Within LDA, a freestanding sheet of Mo₂SSe₂Te (remark: doubtful) is found to have a VBM depth below vacuum of 5.63 eV.
O₁₂PtSr₄Zr₃(001) surface (No. 2) (Sr₂O₂-terminated, with 2 O beneath, from the bulk band edges) was studied in r2SCAN, where its VBM depth below vacuum equals 3.49 eV.
Within r2SCAN+U, cubic perovskite rubidium nickel fluoride(210) surface (terminated by 0.5 F (out of RbF), with NiF₁.₅ (out of NiF₂) and RbF beneath, from the bulk band edges) is found to have a VBM depth below vacuum of 7.82 eV.
strontium titanium oxide(111̄) surface (No. 11) (O-terminated, with 2 O beneath, from the bulk band edges) was studied in r2SCAN, where its VBM depth below vacuum equals 6.41 eV. In experiments on SrTiO3 (cubic perovskite, Pm-3m), the surface ionisation energy is 7.5 eV ((001) face, photoelectron spectroscopy).
Within HSE06, Cl₅Cs₃Hg(001) surface (No. 62) (Cl-terminated, with Cs beneath, from the bulk band edges) is found to have a VBM depth below vacuum of 7.05 eV.
Within HSE06, orthorhombic bismuth metasilicate(310) surface (No. 36) (O-terminated, with O beneath, from the bulk band edges) is found to have a VBM depth below vacuum of 7.29 eV.
Within HSE06, F₂OSn₂(100) surface (No. 12) (Sn-terminated, with 2 F beneath, from the bulk band edges) is found to have a VBM depth below vacuum of 5.25 eV.
kesterite CZGS(112) surface (No. 82) (terminated by S (out of 4 S), with Cu₂ZnGe beneath, from the bulk band edges) was studied in r2SCAN, where its VBM depth below vacuum equals 6.47 eV.